Computed values

## Ni2In3 in P-3m1
HSE03 results
electronic DOS in a window of about ±0.4 eV centered on the Fermi energy: 0.286 states/eV per atom

## lanthanum tin chloride (La₅Sn₃Cl) in P6₃/mcm
r2SCAN results
electronic DOS in a window of about ±0.4 eV centered on the Fermi energy: 0.745 states/eV per atom

## hafnium zirconium zinc nitride (HfZrZnN) in Amm2, (1,1) superlattice
PBEsol results
electronic DOS in a window of about ±0.4 eV centered on the Fermi energy: 0.429 states/eV per atom

## intermetallic RuCo₂PtAl₄ in Cmmm, neutral vacancy on the cobalt sublattice, periodic cell with 32 atoms
PBEsol results
electronic DOS in a window of about ±0.4 eV centered on the Fermi energy: 0.332 states/eV per atom
spin polarization around the Fermi energy: 0.39 %
total magnetic moment per cell: 0.477 μB
max. atomic spin moment ms: 0.164 μB

## intermetallic CuPtSn₈ in C222
N12 results
electronic DOS in a window of about ±0.4 eV centered on the Fermi energy: 0.395 states/eV per atom
formation energy referenced to the Ccce phases of PtSn₄ and CuSn₄: 4.464 meV/atom

## VPd in P4/mmm
vdW-DF-cx results
electronic DOS in a window of about ±0.4 eV centered on the Fermi energy: 1.019 states/eV per atom

## AlIn5As6 in P-31m
MS1 results
electronic DOS in a window of about ±0.4 eV centered on the Fermi energy: 0.406 states/eV per atom
formation energy referenced to the P63/mmc phases of AlAs and InAs: 22.17 meV/atom

## ZnNiO2 in R3m, spins up-up-down-down
r2SCAN results
electronic DOS in a window of about ±0.4 eV centered on the Fermi energy: 0.385 states/eV per atom
max. atomic spin moment ms: 1.516 μB
magnetic energy difference E − E(FM start): 86.18 meV per Ni atom

## intermetallic BaPdSn₃ in I4mm
BEEF-vdW results
electronic DOS in a window of about ±0.4 eV centered on the Fermi energy: 0.358 states/eV per atom

## intermetallic La₃Ir₇Pt₂ in C2/m
PBEsol results
electronic DOS in a window of about ±0.4 eV centered on the Fermi energy: 0.803 states/eV per atom

## NbSi2C3 in P3m1, at 3 GPa
r2SCAN results
electronic DOS in a window of about ±0.4 eV centered on the Fermi energy: 0.204 states/eV per atom

## Ti6O in P-31c
PBEsol results
electronic DOS in a window of about ±0.4 eV centered on the Fermi energy: 0.836 states/eV per atom

## PVS₄ in C2/m
rVV10 results
electronic DOS in a window of about ±0.4 eV centered on the Fermi energy: 0.489 states/eV per atom
spin polarization around the Fermi energy: 7.76 %
max. atomic spin moment ms: 0.163 μB

## ruthenium nitride (RuN₂) in Pnnm
BLYP results
electronic DOS in a window of about ±0.4 eV centered on the Fermi energy: 0.518 states/eV per atom

## intermetallic La₄Pt in I4/m
r2SCAN+SOC results
electronic DOS in a window of about ±0.4 eV centered on the Fermi energy: 1.230 states/eV per atom

## Sn₈Ge₃Pb₅ in Pm
r2SCAN results
electronic DOS in a window of about ±0.4 eV centered on the Fermi energy: 0.159 states/eV per atom

## intermetallic TiRhAg₂Al₈ in P422, lattice parameters set to TiRhCu₂Al₈ values
HSE12s results
electronic DOS in a window of about ±0.4 eV centered on the Fermi energy: 0.372 states/eV per atom

## intermetallic AlCrRh₄Ga₂ in P4/mmm, 9 GPa
HSE06 results
electronic DOS in a window of about ±0.4 eV centered on the Fermi energy: 0.327 states/eV per atom
max. atomic spin moment ms: 3.280 μB

## Y3AuAl3Si2 in P31m, neutral Al vacancy, 54-atom cell
rev-vdW-DF2 results
electronic DOS in a window of about ±0.4 eV centered on the Fermi energy: 0.438 states/eV per atom

## tungsten vanadium molybdenum sulfide (WVMo₂S₈) in P6̄m2, lattice parameters set to WHfMo₂S₈ values
r2SCAN+D3(BJ) results
electronic DOS in a window of about ±0.4 eV centered on the Fermi energy: 0.124 states/eV per atom
spin polarization around the Fermi energy: -23.56 %
max. atomic spin moment ms: 1.034 μB

## aluminum telluride (Al₅Te₆) in C2/m, lattice parameters set to In₅Te₆ values
HSE12s results
electronic DOS in a window of about ±0.4 eV centered on the Fermi energy: 0.252 states/eV per atom

## intermetallic Ag₂Cu₇Al₃ in Imm2
r2SCAN results
electronic DOS in a window of about ±0.4 eV centered on the Fermi energy: 0.274 states/eV per atom

## Ta4Nb7 in P-1, -1.5% biaxial strain in the (001) plane, other dimensions held
PBEsol results
electronic DOS in a window of about ±0.4 eV centered on the Fermi energy: 1.354 states/eV per atom
strain energy: 11.37 meV/atom
mean in-plane stress (negative in compression): -6.576 GPa

## eta-Mn3N2 in I4/mmm
AM05 results
electronic DOS in a window of about ±0.4 eV centered on the Fermi energy: 0.519 states/eV per atom
max. atomic spin moment ms: 3.137 μB
measured: ordered moment = 3.4 μB (for Mn, 11 K, neutron powder diffraction)

## iron cobalt boride (Fe₃CoB₄) in Cm
r2SCAN results
remark: doubtful: it relaxed to a cell whose proportions differ from the given one's by over 8%
electronic DOS in a window of about ±0.4 eV centered on the Fermi energy: 0.493 states/eV per atom
spin polarization around the Fermi energy: -44.21 %
G_VRH: 163.8 GPa
Hill Young's modulus EH: 407.6 GPa
max. Γ phonon freq. (computed cell): 795.8 cm-1
max. atomic spin moment ms: 2.216 μB

## ordered La₃In₀.₇₅Al₀.₂₅ in P4/mmm
r2SCAN results
electronic DOS in a window of about ±0.4 eV centered on the Fermi energy: 1.167 states/eV per atom

## intermetallic FeCo₂Ni₂ in P4/m, (1,1) superlattice
r2SCAN results
electronic DOS in a window of about ±0.4 eV centered on the Fermi energy: 0.804 states/eV per atom
spin polarization around the Fermi energy: -63.65 %
max. atomic spin moment ms: 2.962 μB

## hafnium tantalum niobium carbide (HfTa₂Nb₂C₅) in R3̄m, neutral vacancy on the niobium sublattice, periodic cell with 40 atoms
r2SCAN results
electronic DOS in a window of about ±0.4 eV centered on the Fermi energy: 0.268 states/eV per atom

## intermetallic LaPtPdIn in P6̄m2, nickel-on-platinum substitution, 1/8 substitution
BLYP results
electronic DOS in a window of about ±0.4 eV centered on the Fermi energy: 0.505 states/eV per atom

## zirconium iridium boride (ZrIr₃B₄) in P6₃/m
HSE06 results
electronic DOS in a window of about ±0.4 eV centered on the Fermi energy: 0.208 states/eV per atom

## Hf5CN4 in I4/mmm
r2SCAN results
remark: doubtful
electronic DOS in a window of about ±0.4 eV centered on the Fermi energy: 0.248 states/eV per atom

## Ti2NbMo5 in I4/mmm
r2SCAN results
electronic DOS in a window of about ±0.4 eV centered on the Fermi energy: 1.019 states/eV per atom
formation energy referenced to the Im3̄m phases of Ti₃Mo₅ and Nb₃Mo₅: -4.685 meV/atom